Task: estimate the r²SCAN+rVV10 with HSE06 band edges result for Se on Cd's site in Cd4SeS3 (Pmn21) (site 4b at 0.24 0.66 0.98) (remark: further charges may be stable).
Answer: no. of unpaired electrons for defect charge +2 0.00, no. of unpaired electrons for defect charge +1 1, no. of unpaired electrons for defect charge 0 0.00 and no. of unpaired electrons for defect charge -2 0.00

Q: What does r²SCAN+rVV10 give for EuHI (P4/nmm)?
A: The local magnetic moment on Eu is 6.71 μ_B and the local magnetic moment on I is -0.03 μ_B.

Task: estimate the GGA-PBEsol result for Cu₂ZnHfS₄ (I-42m) (remark: doubtful).
Answer: relative permittivity εr (electronic contribution, averaged over directions) 8.629 and static refractive index n(0) averaged over directions 2.937

Q: What does MS-B86bl give for Co6BGa2 (P-62m) (spins ferromagnetic)?
A: The N(E) within ~0.2 eV of EF is 0.830 states/eV per atom, the spin polarization near the Fermi level is -65.15 % and the largest atomic spin magnetic moment is 1.539 μ_B.

Task: estimate the HSE result for Al on Zn's site next to Cl on O's site in wurtzite ZnO (P63mc).
Answer: total magnetisation (charge state +2) 0 μ_B

Q: What does r²SCAN give for Sc₆Rh₂Al (Immm)?
A: The N(EF) is 0.95 per eV per atom.

Task: estimate the r²SCAN result for HfIrCu (Cmcm) (-2.25% biaxial strain in the (010) plane) (remark: without LO-TO splitting).
Answer: highest phonon wavenumber at q = 0 (without LO–TO splitting) 258 cm-1

Q: What does r²SCAN+U give for BeV₄O₉ (P4/n)?
A: The signed distance to the hull of all other phases (positive above) is 94 meV atom⁻¹.

Q: What does HSE give for Sr₂YNbO₆ (Fm-3m)?
A: The calculated bandgap is 4.53 eV.
As measured, Sr2YNbO6 (P21/c) has a band gap of 3.9 eV (powder, diffuse reflectance).

Task: estimate the r²SCAN+rVV10 result for ordered Ba₀.₅Sr₀.₅LaSe₂ (P2/m).
Answer: electron occupation of the 5p subshell per barium atom 6.0, EF-referenced center of mass of the occupied Ba 5p partial DOS -14.20 eV, electron occupation of the 5d subshell per lanthanum atom 2.1, electron occupation of the 4f subshell per lanthanum atom 0.2, EF-referenced center of mass of the occupied La 4f partial DOS -2.80 eV and electron occupation of the 4p subshell per selenium atom 4.9

Task: estimate the SCAN result for a neutral N vacancy in cubic Hf3N4 (I-43d) (28-atom cell).
Answer: calculated largest Eg near the Fermi energy 0.909 eV and calculated E_LUMO − E_HOMO 0.000 eV
Experiment gives undoped Hf3N4 (cubic Th3P4 type, I-43d) a band gap of 1.8 eV (nearly direct; spectroscopy combined with theory, soft X-ray spectroscopy).

Q: What does r²SCAN+rVV10 give for RbK₂Na₃Br₆ (C2/m)?
A: The energy above the convex hull is 21 meV atom⁻¹, the crystal binding energy relative to isolated atoms is 3.12 eV per atom and the ρ_calc is 3.20 g/cc.